[DFT-HSE06] low quartz (SiO2), Na in an interstitial position next to a C substitutional on Si (remark: the host may rearrange around C_Si–Na_i(-1); the host may rearrange around C_Si–Na_i(-2); some electrons of C_Si–Na_i(-2) may be the host's own; C_Si–Na_i can rearrange into a lower defect): (−/2−) charge transition level above the VBM = 7.35 eV, (−/2−) charge transition level below the CBM = 0.43 eV
[DFT-r2SCAN] Ca2MgRuO6 (P21/c): √⟨u_a²⟩ of Ru at 298 K = 0.057 Å, rms displacement u_rms of Ru along [010] at T = 298 K = 0.057 Å, √⟨u_c²⟩ of Ru at 298 K = 0.055 Å, √⟨u_a²⟩ of O at 298 K = 0.082 Å, rms displacement u_rms of O along [010] at T = 298 K = 0.081 Å, √⟨u_c²⟩ of O at 298 K = 0.082 Å
[DFT-r2SCAN] Hg8Mo3O13 (P-1): clamped-ion dielectric permittivity ε(∞) = 6.56
[r2SCAN+U] Na4Cu2TiGeO8 (P-1): calculated band-gap energy = 1.9 eV
[DFT-r2SCAN] Mn3Te (Pmmn): atomic volume = 21 Å³/atom
[DFT-r2SCAN] wulfenite (PbMoO4) (I4_1/a): softest optical mode frequency at q = 0 (negative if unstable) = 60.33 1/cm, Tr(κL)/3 at 300 K = 1.307 W m-1 K-1, κph(300 K) perpendicular to the c axis = 1.382 W m-1 K-1, mean κ_lat of the monoisotopic crystal at T = 300 K = 1.311 W m-1 K-1; vs experiment: thermal conductivity = 1.5 W/(m K) (scheelite, single crystal, 298 K)
[DFT-r2SCAN] LaMg11Ag (C2/m): enthalpy of formation = -0.1 eV per atom
[DFT-r2SCAN] Ca5LaCu16Al7 (P4/mmm): enthalpy of formation = -0.2 eV per atom
[HSE12] Bi2Te3 (Fdd2): calculated band-gap energy = 0.7 eV; vs experiment: Bi2Te3 (rhombohedral tetradymite, R-3m): band gap = 0.15 eV (spectroscopy)
[DFT-r2SCAN] Ni2ZnAl (Fm-3m): imaginary part of the interband dielectric function at 3 eV = 4.9, imaginary part of the interband dielectric function at 5 eV = 7.3
[r2SCAN+U] La3FeO6 (Cmc2_1): √⟨u_a²⟩ of La at 298 K = 0.073 Å, rms displacement u_rms of La along [010] at T = 298 K = 0.075 Å, √⟨u_c²⟩ of La at 298 K = 0.071 Å, √⟨u_a²⟩ of Fe at 298 K = 0.082 Å, rms displacement u_rms of Fe along [010] at T = 298 K = 0.075 Å, √⟨u_c²⟩ of Fe at 298 K = 0.064 Å
[HSE06 + spin-orbit coupling] As2Se2S (R-3m): 600 K intrinsic carrier concentration = 1.1e+16 cm^-3, 900 K intrinsic carrier concentration = 4e+17 cm^-3
[r2SCAN+rVV10] Cs2CrSe2S (C2/c): net magnetic moment μ = 0.3 μ_B/atom
[EAM (force field)] R-phase NiTi (P-3), +0.5% uniaxial strain along [0001] (remark: doubtful): total energy per atom referenced to zero strain = 0.244 meV per atom, longitudinal stress in uniaxial tension (+) or compression (−) = 1.096 GPa
[DFT-r2SCAN] Ca5Mg2Al (Pbam): number of 3p electrons per aluminum atom in filled states = 3.6, band center ε_3p − EF of occupied Al states = -1.17 eV
[DFT-r2SCAN] Sc4Ni3Cu (P4/mmm): bulk modulus B0 = 111 GPa
[DFT-r2SCAN] cheremnykhite (Pb3Zn3V2TeO14): no = 2.050, index of refraction for c-polarized light = 2.035; vs experiment: Pb3Zn3V2TeO14 (cheremnykhite): refractive index = 1.986 (at 589 nm, least principal value), refractive index = 1.997 (at 589 nm, greatest principal value)
[DFT-HSE06] PbTaF7 (P21/m): calculated direct gap Eg^dir = 6.96 eV, bandgap calculated with spin–orbit coupling (SOC) = 6.34 eV, calculated SOC-corrected minimum direct gap = 6.63 eV
[r2SCAN shifted to the HSE06 gap + spin-orbit coupling] LaYO2I2 (P4mm): long-wavelength index of refraction = 2.10, clamped-ion dielectric permittivity ε(∞) = 4.41, 589 nm refractive index = 2.16, double refraction at long wavelengths = 0.096, birefringence at 589 nm = 0.107, Abbe number Vd = 27
[DFT-r2SCAN] Th10Sn3O26 (P2/c), (010) surface: surface energy = 1.8 J m-2
[DFT-HSE06] Ga13Pb2Al10N25 (P1), middle pair: cell parameter a = 7.779 Å, b lattice parameter = 9.556 Å, c = 9.594 Å, d_min(Pb–Pb) = 4.507 Å
[DFT (LDA)] In2Ga2Al2SbAs5 (P1): atomic volume = 25 Å³/atom
[r2SCAN+rVV10] V3Si(100) deposited on NiF2(100) (remark: this method failed a lab check: work of separation): work of separation (WoS) = 2.14 J m-2
[SevenNet-0 (machine-learned potential)] LaNiSnSi (Cmcm), +3.6% shear strain between [100] and [010]: total energy per atom referenced to zero strain = 1.340 meV per atom, shearing stress = 0.602 GPa